Calculations on HfRh (Pm-3m) with r2SCAN meta-GGA yield a formation energy per atom of -0.9 eV atom⁻¹. In experiments on it, the formation enthalpy is -191.6 kJ/mol (experimental value quoted from Topor and Kleppa).
With r2SCAN meta-GGA, we obtain for a random alloy of Al0.254Rh0.746 (Fm-3m) a formation energy per atom of -0.5 eV atom⁻¹.
With SCAN+rVV10, we obtain for rhombohedral FrRuF₆ (R3̄, no. 148) (remark: doubtful) a formation energy per atom of -2.4 eV atom⁻¹.
With DFT (PBEsol), we obtain for rhombohedral CaHfSb₂ (R3̄m, no. 166) a formation energy per atom of -0.8 eV atom⁻¹.
Calculations on trigonal MgAl₃As₃Te (P3m1, no. 156) with r²SCAN+rVV10 yield a formation energy per atom of -0.6 eV atom⁻¹.
With r2SCAN meta-GGA, we obtain for rhombohedral Zr₃Fe₈Ge (R3m, no. 160) a formation energy per atom of -0.2 eV atom⁻¹.
With r²SCAN+rVV10, we obtain for monoclinic YPaS₄ (C2/m, no. 12) a formation energy per atom of -2.0 eV atom⁻¹.
Calculations on tetragonal Ti₅CoSb₂ (I4/mcm, no. 140) with r2SCAN meta-GGA yield a formation energy per atom of -0.5 eV atom⁻¹.
Calculations on Y4AlSbS9 (Aea2) with r2SCAN meta-GGA yield a formation energy per atom of -1.9 eV atom⁻¹.
Calculations on tetragonal ordered CaSe₀.₅S₀.₅ (P4/nmm, no. 129) with r2SCAN meta-GGA yield a formation energy per atom of -2.4 eV atom⁻¹.
Calculations on tetragonal IrPd₅Si₃ (I4̄m2, no. 119) with DFT (PBEsol) yield a formation energy per atom of -0.7 eV atom⁻¹.
Calculations on monoclinic Ag₂HgSnTeSe₃ (Cm, no. 8) with AM05 (remark: doubtful: it includes the strain energy of another functional's geometry) yield a formation energy per atom of -0.2 eV atom⁻¹.
With r²SCANh, we obtain for hexagonal La₃CuGeSe₇ (P6₃, no. 173) a formation energy per atom of -1.7 eV atom⁻¹.
With vdW-DF-C09, we obtain for orthorhombic La₂GaAl₄Si (Amm2, no. 38) (remark: doubtful: it includes the strain energy of another functional's geometry) a formation energy per atom of -0.5 eV atom⁻¹.
With r2SCAN meta-GGA, we obtain for orthorhombic Sc₂Co₅P₃ (Cmc2₁, no. 36) a formation energy per atom of -0.8 eV atom⁻¹.
With r2SCAN meta-GGA, we obtain for monoclinic Rb₂Mg₂S₃ (C2/m, no. 12) a formation energy per atom of -1.6 eV atom⁻¹.